Benchmark for rock-salt AgBr (Fm-3m)

Electronic dielectric constant. Calculations give 5.31 with r2SCAN+D3, 5.39 with RPBE, 5.54 with revPBE, 5.881 with DFT-PBE, 6.93 with DFT (LDA), 5.58 with BLYP, 4.74 with PBE0, 6.02 with revPBE+D3, 4.78 with DFT-HSE06, 6.502 with DFT-PBEsol, 6.15 with PBE+D3, 5.36 with r2SCAN with independent particles and r2SCAN's gap, on the r2SCAN structure, 5.226 with DFT-r2SCAN and 5.15 with HSEsol. Experiment gives 4.6 (table mostly at 300 K).

Grüneisen parameter at 300 K. Calculations give 2.432 with DFT-r2SCAN, 2.302 with PET-OMAD-S (machine-learned potential), 2.484 with DFT-PBEsol and 2.307 with DFT (LDA). Measurements give 2.1 (from thermal expansion, compressibility and heat capacity).

Lattice constant a. Calculations give 5.939 Å with LAK, 5.673 Å with DFT-PBEsol, 5.585 Å with DFT (LDA), 5.948 Å with revPBE, 5.839 Å with DFT-PBE, 5.743 Å with vdW-DF3-opt2, 5.817 Å with r2SCAN-L, 5.802 Å with optB88-vdW, 5.783 Å with DFT-r2SCAN, 5.966 Å with B3LYP, 5.756 Å with MS2, 5.732 Å with PBE+D3, 5.763 Å with rev-vdW-DF2 and 5.827 Å with PBE0. In the lab it is 5.77 Å (fcc), 5.774 Å (fcc) and 5.78 Å (cubic).

Cohesive energy. Calculations give 2.76 eV/atom with r2SCAN+rVV10, 2.56 eV/atom with DFT-r2SCAN, 2.64 eV/atom with AFQMC on cohesion (with the RPA's size correction), 2.58 eV/atom with diffusion Monte Carlo, on the r2SCAN structure, 2.65 eV/atom with AFQMC, on the r2SCAN structure, 2.41 eV/atom with RPA, on the r2SCAN structure and 2.47 eV/atom with diffusion Monte Carlo on cohesion (with LDA's fixed nodes). Experiment gives 496.8 kJ/mol, or 2.5745 eV per atom (enthalpy of atomisation at 298 K).

Shear modulus. Calculations give 9.37 GPa with PET-OMAD-S (machine-learned potential), 8.71 GPa with vdW-DF2, 12.37 GPa with DFT (LDA), 8.16 GPa with revTPSS, 9.51 GPa with PBE0, 9.7 GPa with AM05, 9.27 GPa with DFT-HSE06, 10.6 GPa with r2SCAN0, 10 GPa with OFR2, 11.2 GPa with HSEsol, 10.1 GPa with DFT-r2SCAN, 8.6 GPa with DFT-PBE, 10.53 GPa with DFT-PBEsol and 10.3 GPa with revPBE+D3. Experiment gives 8.8 GPa and 8.7 GPa (treated as isotropic solid).

Longitudinal speed of sound. Calculations give 3.04 km/s with optB86b-vdW, 3.271 km/s with PBEsol+D3(BJ), 3.02 km/s with rev-vdW-DF2, 3.34 km/s with DFT (LDA), 3.01 km/s with revPBE+D3, 3.13 km/s with r2SCAN+rVV10, 2.836 km/s with DFT-PBE, 3.032 km/s with DFT-r2SCAN, 2.94 km/s with MS2, 2.845 km/s with PET-OMat-S (machine-learned potential), 2.73 km/s with BEEF-vdW, 2.97 km/s with AM05, 3.124 km/s with DFT-PBEsol and 3.044 km/s with PET-OMAD-S (machine-learned potential). Experiment gives 2.9 km/s.

Electron mass. Calculations give 0.211 m_e with GLLB-SC, 0.22 m_e with r2SCAN+rVV10, 0.196 m_e with DFT-PBE, 0.182 m_e with WC, 0.183 m_e with DFT-PBEsol, 0.197 m_e with optB88-vdW, 0.201 m_e with revPBE+D3(BJ), 0.217 m_e with r2SCAN+D3(BJ), 0.195 m_e with PW91, 0.175 m_e with DFT (LDA), 0.219 m_e with DFT-r2SCAN, 0.193 m_e with AM05 and 0.603 m_e with GFN1-xTB (tight binding). In the lab it is 0.29 m_e and 0.287 m_e (polaron).

Static dielectric constant. Calculations give 15.4 with PBE0, 13 with HSEsol, 11.4 with HSE06+D3, 12.3 with r2SCANh, 24.3 with revPBE, 12.93 with DFT (LDA), 16.82 with DFT-PBE, 26.1 with BLYP, 13 with PBE+D3, 16.1 with DFT-HSE06, 11.2 with r2SCAN+rVV10, 11.3 with r2SCAN+D3, 12.36 with DFT-r2SCAN and 13.47 with DFT-PBEsol. Experiment gives 12.2 (rock salt), 13.1 (face centered cubic), 12.5 (295 K) and 12.4 (bromirite).

Entropy at 300 K. Calculations give 105.9 J/(K mol AgBr) with PET-OMAD-S (machine-learned potential), 99.1 J/(K mol AgBr) with DFT (LDA), 105.3 J/(K mol AgBr) with DFT-r2SCAN and 103.5 J/(K mol AgBr) with DFT-PBEsol. Experiment gives 107.1 J/(mol K) (standard entropy, 298.15 K), 107 J/(mol K) (standard entropy, cubic, 298 K), 25.6 cal/(mol K) (standard entropy, NaCl type, 298 K) and 107.16 J/(mol K) (standard entropy, 298 K).

TO phonon. Calculations give 79.4 cm⁻¹ with PET-MAD, harmonic, on a structure that the potential relaxed and DFT didn't, 68.7 cm⁻¹ with PBE0, 89.5 cm⁻¹ with PET-OMAD, harmonic, on a structure that the potential relaxed and DFT didn't, 70 cm⁻¹ with PET-OMat, harmonic, on a structure that the potential relaxed and DFT didn't, 67.6 cm⁻¹ with DFT-PBE, 82.5 cm⁻¹ with DFT-r2SCAN, 80.7 cm⁻¹ with r2SCAN-L, 96.4 cm⁻¹ with DFT (LDA), 87.4 cm⁻¹ with vdW-DF3-opt2, 66.6 cm⁻¹ with DFT-HSE06, 84 cm⁻¹ with rVV10, 88.1 cm⁻¹ with r2SCAN+D4, 91.7 cm⁻¹ with r2SCAN+rVV10 and 86.5 cm⁻¹ with DFT-PBEsol. Experiment gives 80 cm⁻¹ (infrared reflectivity oscillator fit), 79.6 cm⁻¹ (table mostly at 300 K) and 79 cm⁻¹ (NaCl type).